Calculated properties

We ran r2SCAN on LuAsO<sub>4</sub> (Cmcm, no. 63) and found that its ρ is 6.15 g/cm3 and its decomposition energy (negative if stable) is 99 meV/atom.
We ran PBE+D3(BJ) on a sheet of SnPtS<sub>4</sub> (P2/m, no. 10) (3 ML) and found that its cleavage energy is 0.44 J/m2.
We ran r2SCAN on ScTi<sub>3</sub>B<sub>5</sub>O (Cmcm, no. 63) and found that its magnetization M is 0.01 Bohr magnetons per atom.
We ran r2SCAN on Y<sub>4</sub>Rh<sub>4</sub>Si<sub>7</sub> (Cmme, no. 67) and found that its magnetization M is 0.00 Bohr magnetons per atom.
We ran PBE+D3(BJ) on a sheet of TiSe<sub>2</sub> (bilayer, one layer rotated by 180°, Se directly above Se) and found that its DOS within ~0.2 eV of E<sub>F</sub> is 0.278 states/eV per atom and its adhesion energy between the two layers is 0.356 J/m2.
When the wurtzite AlAs(10-10) surface is calculated with HSE06, with the vacuum from r²SCAN+rVV10, the surface ionisation potential at the HSE06 level is 5.75 eV and the HSE06 electron affinity of the most stable surface is 3.36 eV. As measured, AlAs (F-43m) has a surface ionisation energy of 6 eV and a surface electron affinity of 3.5 eV (approximate value).
We ran r²SCAN+rVV10 on CsPbPSe<sub>4</sub> (Pnma, no. 62) and found that its magnetization M is 0.00 Bohr magnetons per atom.
We ran r2SCAN on KClO<sub>4</sub> (P6<sub>2</sub>22, no. 180) (treated as non-magnetic) and found that its volume per atom is 19.8 A^3/atom. In the lab, KClO4 (Pnma) shows a volume of 14.80 Å³/atom (120 K, diffraction).
When Ti<sub>2</sub>W<sub>4</sub>Tc (Amm2, no. 38) is calculated with r2SCAN, the volume per atom is 15.6 A^3/atom.
When NiPtInSb (P3m1, no. 156) is calculated with r2SCAN, the volume per atom is 18.7 A^3/atom.
We ran PBEsol+DMFT at 600 K on Mg<sub>3</sub>MnO<sub>4</sub> (R-3m, no. 166) (double counting: following, kelvin: 600) and found that its spectral weight on magnetic ions normalised to the total at the poorer edge of the DMFT energy gap, assigned 0 if there is no gap or a broad band sets it is 0.0 % and its average long-lived magnetic moment of the Mn atoms from DMFT is 4.8 μB.
We ran GFN1-xTB (tight binding) on GaP and found that its volume per atom is 22.5 A^3/atom. In the lab, it shows a volume of 20.24 Å³/atom (diffraction).
When Ca<sub>2</sub>P<sub>2</sub>Se<sub>6</sub> (P2<sub>1</sub>/c, no. 14) is calculated with r²SCAN+rVV10, the calculated smallest valence-to-conduction band separation at the same k-point is 2.58 eV.
When VOF (Pna2<sub>1</sub>, no. 33) is calculated with r²SCANh, the volume per atom is 10.7 A^3/atom.
We ran HSE06 on KFeF<sub>4</sub> (Cmc2<sub>1</sub>, no. 36) and found that its calculated smallest valence-to-conduction band separation at the same k-point is 5.16 eV.
When KPdCrF<sub>6</sub> (Cc, no. 9) is calculated with r²SCAN+U, the E<sub>f</sub> is -2.51 eV atom⁻¹.